{"formula": "orthorhombic InAl2N3", "sg": "Cmc21", "xc": "DFT-r2SCAN", "crystal density [g cm⁻³]": 4.89, "E_compound − E_competing phases [meV/atom]": 42, "cohesive energy [eV per atom]": 5.07}
{"formula": "orthorhombic FeIrZn", "sg": "Cmcm", "xc": "DFT-r2SCAN", "density of states at the Fermi level [per eV per atom]": 0.46}
{"formula": "LiNbO3(11−20)/Y(0001) interface", "xc": "r²SCAN+rVV10", "remark": "the interface didn't stay intact; this method failed its lab check", "interfacial work of separation [J m-2]": 2.45, "work of adhesion W_ad (at most 2γ_metal) [J m-2]": 2.42, "θ_c [°]": 0}
{"formula": "monoclinic Zr2S3Te", "sg": "C2/m", "case": "As_S defect (site 2 of 3), 1 in 18", "xc": "HSE06+D3(BJ)", "calculated E_gap (HOMO-LUMO) [eV]": 0.000}
{"formula": "monoclinic MgCd5Te6", "sg": "Cm", "case": "(010) slab, 6.9 Å film", "xc": "vdW-DF2", "E_vac − E_CBM [eV]": 4.25}
{"formula": "orthorhombic Co4RhIr", "sg": "Immm", "case": "Mössbauer signal from 193Ir nuclei", "xc": "DFT-r2SCAN", "δ(Ir) relative to metallic Ir [mm/s]": 0.56}
{"formula": "TiWV2C4", "sg": "C2/m", "xc": "BEEF-vdW", "near-Fermi-level density of states (DOS, window half-width ≈ 0.2 eV) [states/eV per atom]": 0.467}
{"formula": "monoclinic SiSe2", "sg": "P21/c", "case": "Mn_Si defect, site 4e at 0.12 0.06 0.12", "xc": "r²SCAN+rVV10 with HSE06 band edges", "unpaired electron count at charge +1": 2, "unpaired electron count at charge 0": 3, "unpaired electron count at charge -1": 4, "unpaired electron count at charge -2": 5}
{"formula": "hexagonal Sc2N", "sg": "P63mc", "xc": "DFT-r2SCAN", "electron count per formula unit in the interstitial region": 0.34}
{"formula": "orthorhombic NbVW14", "sg": "Cmmm", "xc": "DFT-r2SCAN", "heat of formation [eV per atom]": -0.04}
{"formula": "CaY2InS", "sg": "P4/mmm", "xc": "DFT-HSE06", "minimum optical phonon frequency ω_min at the Γ point (imaginary modes negative) [cm⁻¹]": 45.12}
{"formula": "cubic BeS(100)/orthorhombic antiperovskite Sr3SiO(010) junction, fit 4", "xc": "r²SCAN+rVV10 with HSE06 band edges", "valence-band edge of BeS above that of Sr3SiO [eV]": -4.15, "conduction-band edge of BeS above that of Sr3SiO [eV]": -0.751}
{"formula": "orthorhombic CsCNSe", "sg": "Pnma", "xc": "DFT-PBEsol", "remark": "without LO-TO splitting", "highest Γ-point phonon frequency [cm⁻¹]": 2059, "lab value": "highest zone-centre phonon 2057 cm⁻¹ (powder, Raman)"}
{"formula": "orthorhombic CoGeTe", "sg": "Pbca", "case": "V_Te^{0} defect, 24-atom cell, from the pure elements", "xc": "DFT-PBEsol", "defect formation enthalpy ΔH_f [eV]": 3.10}
{"formula": "CaRhZn4", "sg": "Pmma", "xc": "DFT-r2SCAN", "ε_2^inter(0.5 eV)": 86, "ε_2^inter(0.75 eV)": 75, "ε_2^inter(1 eV)": 52, "ε_2^inter(1.25 eV)": 40, "ε_2^inter(1.5 eV)": 26, "ε_2^inter(2 eV)": 14}
{"formula": "RhPdAl2", "sg": "P4/mmm", "xc": "DFT-r2SCAN", "4d-projected electron count per Rh site in the occupied bands": 8.5, "barycentre of the filled part of the Rh 4d band referenced to the Fermi energy [eV]": -3.27, "4d-projected electron count per Pd site in the occupied bands": 9.3, "barycentre of the filled part of the Pd 4d band referenced to the Fermi energy [eV]": -4.40, "3p-projected electron count per Al site in the occupied bands": 2.1, "barycentre of the filled part of the Al 3p band referenced to the Fermi energy [eV]": -4.62}
{"formula": "monoclinic Cd3Te2Se", "sg": "Cc", "xc": "r²SCAN+rVV10", "remark": "without LO-TO splitting", "highest Γ-point phonon frequency [cm⁻¹]": 181}
{"formula": "orthorhombic YGe3(001)/rhombohedral RbHoSe2(0001) interface", "xc": "r²SCAN+rVV10", "remark": "this method failed a lab check: work of separation", "interfacial work of separation [J m-2]": 0.301}
{"formula": "rhombohedral Ca2IrAl3", "sg": "R-3m", "xc": "DFT-r2SCAN", "worst-axis ρ_0λ [×10⁻¹⁶ Ω m²]": 17.3}
{"formula": "Mo3W5", "sg": "C2", "xc": "DFT-PBEsol", "Θ_D (elastic) [K]": 393.6}
{"formula": "cubic Rb2UPuO6", "sg": "Fm-3m", "xc": "r²SCAN+U", "avg. Bader charge (Rb) [e]": 0.84, "avg. Bader charge (U) [e]": 3.00, "avg. Bader charge (Pu) [e]": 2.49, "avg. Bader charge (O) [e]": -1.20}
{"formula": "triclinic Bi3SbO7", "sg": "P-1", "case": "W_Sb defect, site 1a at 0 0 0", "xc": "r²SCAN with HSE06 band edges", "zero-phonon transition energy for hole capture by the q = 0 defect [eV]": 2.55, "relaxation energy for hole capture in charge state 0 [eV]": 0.77, "average phonon energy for hole capture in charge state 0 [meV]": 65, "S (Huang–Rhys, lower bound) for h⁺ capture at q = 0": 11.8, "classical NMP hole-capture barrier (initial charge state 0) [eV]": 1.03, "emission peak energy for radiative hole capture in charge state 0 [eV]": 1.78}
{"formula": "hexagonal Hf2InN", "sg": "P63/mmc", "xc": "DFT-HSE06", "cell volume per atom [Å³/atom]": 16.8}
{"formula": "rhombohedral Sc3Hf4TaN8", "sg": "R-3m", "xc": "DFT-r2SCAN", "3d-projected electron count per Sc site in the occupied bands": 1.6, "barycentre of the filled part of the Sc 3d band referenced to the Fermi energy [eV]": -4.32, "5d-projected electron count per Hf site in the occupied bands": 2.3, "barycentre of the filled part of the Hf 5d band referenced to the Fermi energy [eV]": -4.96, "5d-projected electron count per Ta site in the occupied bands": 3.3, "barycentre of the filled part of the Ta 5d band referenced to the Fermi energy [eV]": -4.18}
{"formula": "hexagonal CoFeIn2AlO7", "sg": "P63mc", "xc": "r²SCAN+U", "modulus of rigidity [GPa]": 69, "Young's modulus [GPa]": 184}
{"formula": "orthorhombic Ag3Sb", "sg": "Pmmn", "xc": "DFT-r2SCAN", "heat of formation [eV per atom]": 0.04, "lab value": "formation enthalpy 1.13 kJ/mol (powder, EMF of galvanic cells)"}
{"formula": "orthorhombic CsLaBeSe3", "sg": "Cmcm", "xc": "r²SCAN+rVV10", "DOS effective mass m_d* of the conduction band [m0]": 0.83, "N_C (300 K) [cm⁻³]": 1.9e+19, "energy difference between the first and second conduction bands [eV]": 0.18, "m_h [m0]": 1.3, "DOS effective mass m*_DOS (holes) [m0]": 3.7, "effective density of states at the valence band edge at 300 K [cm⁻³]": 1.8e+20}
{"formula": "trigonal Mg3HgZn4S8", "sg": "P3m1", "xc": "DFT-HSE06", "calculated VBM–CBM gap [eV]": 2.20}
{"formula": "hexagonal Co3Ge", "sg": "P63/mmc", "case": "double counting: fixed, bands: pbesol, kelvin: 600", "xc": "PBEsol+DMFT at 600 K with a fixed double counting, paramagnetic", "calculated paramagnetic-phase band gap from dynamical mean-field theory [eV]": 0.0, "effective mass enhancement from dynamical mean-field theory": 1.86, "DMFT Sommerfeld coefficient per mole of formula units [mJ/(mol K²)]": 29.0, "largest long-lived local moment of the paramagnet along a single axis from dynamical mean-field theory [Bohr magnetons]": 0.51, "maximum instantaneous local moment along a single axis (DMFT) [Bohr magnetons]": 1.50}
{"formula": "orthorhombic Na2BeH4", "sg": "Pnma", "xc": "r²SCAN+SOC", "VB spin splitting [meV]": 0.00, "k-linear spin-splitting coefficient of the valence band [eV Å]": 0.00, "conduction-band spin splitting [meV]": 0.00, "k-linear conduction-band spin-splitting coefficient [eV Å]": 0.00}
{"formula": "orthorhombic Y2CuTiS5", "sg": "Cmc21", "xc": "DFT-r2SCAN", "EFG tensor eigenvalue V_zz for Cu [×10²¹ V/m²]": 5.96, "asymmetry parameter η of the Cu EFG tensor": 0.27, "unsigned quadrupole coupling constant (QCC) of Cu [MHz]": 31.7, "highest zero-field quadrupole resonance frequency of the Cu nuclei [MHz]": 16.0, "EFG tensor eigenvalue V_zz for Ti [×10²¹ V/m²]": 2.39, "asymmetry parameter η of the Ti EFG tensor": 0.45}
{"formula": "Sr6Bi2AsP", "sg": "P21/c", "xc": "r²SCAN+rVV10", "calculated direct gap E_g,dir with spin-orbit coupling included [eV]": 0.79}